DFT results

With r²SCAN+D3(BJ), we obtain for ScBrI2 (C2/m) (under an applied pressure of 1.5 GPa) a minimum optical phonon frequency ω_min at the Γ point (imaginary modes negative) of 43.18 cm^-1.
Calculations on Zn3PdSr (I4mm) with PET-OMat-S (machine-learned potential) yield a minimum optical phonon frequency ω_min at the Γ point (imaginary modes negative) of 64.89 cm^-1.
With MACE-MPA-0 (machine-learned potential), we obtain for Ta4GaSi (I422) a minimum optical phonon frequency ω_min at the Γ point (imaginary modes negative) of 70.26 cm^-1.
Calculations on ScAlN2 (C2/m) (under biaxial strain of -3% in the (100) plane) with r2SCAN yield a minimum optical phonon frequency ω_min at the Γ point (imaginary modes negative) of 204.0 cm^-1, a ⟨ε∞⟩ of 7.218 and a long-wavelength index of refraction (isotropic average) of 2.687.
With MACE-MPA-0 (machine-learned potential), we obtain for Cd4S3Se (I4/mmm) a minimum optical phonon frequency ω_min at the Γ point (imaginary modes negative) of 44.97 cm^-1.
With r2SCAN, we obtain for Nb2MgO6 (Amm2) a minimum optical phonon frequency ω_min at the Γ point (imaginary modes negative) of 63.74 cm^-1.
With PET-OMat-S (machine-learned potential), we obtain for AlInSc2N4 (P2/m) a minimum optical phonon frequency ω_min at the Γ point (imaginary modes negative) of 134.1 cm^-1.
In experiments on unstrained ZnSe (F-43m), the electronic permittivity is 5.9. In experiments on unstrained ZnSe (zincblende, F-43m), the refractive index is 2.66 (wavelength within 546-633 nm). Calculations on ZnSe (under uniaxial strain of -3% in the [001] direction) with r²SCAN+D3(BJ)-ATM yield a minimum optical phonon frequency ω_min at the Γ point (imaginary modes negative) of 208.6 cm^-1, a ⟨ε∞⟩ of 6.400 and a long-wavelength index of refraction (isotropic average) of 2.530.